Calculations on NiBaO2 (space group Cmcm, no. 63) with r²SCAN+U yield a B0 of 85 GPa. With MACE-MPA-0 (machine-learned potential), we obtain for ZrWNbC3 (space group P3m1) a B0 of 334 GPa. Calculations on Rh5Ta3 (space group Cmmm, no. 65) with DFT-r2SCAN yield a B0 of 260 GPa. In the lab, VO2 (monoclinic M1, P21/c) shows a bulk modulus of 213 GPa (300 K, high-pressure powder XRD). With r²SCAN+U, we obtain for VO2 (space group P-1, no. 2) a B0 of 95 GPa. With DFT-r2SCAN, we obtain for Al2BeSiN4 (space group I-42m, no. 121) a B0 of 219 GPa. Calculations on LiVF6 (space group R-3) with DFT-r2SCAN yield a B0 of 16 GPa. With r²SCAN+rVV10, we obtain for PrTlP2S7 (space group P2_1/c, no. 14) a B0 of 29 GPa. Calculations on Rb2Pt(CN)4 (space group Imma) with DFT-r2SCAN yield a B0 of 19 GPa.